Computed values

HSE06 run on M'-YTaO₄ (space group P2/c) finished: computed band gap = 5.76 eV; vs experiment: optical gap = 5.1 eV (at an unstated temperature, from absorption and luminescence, on a powder)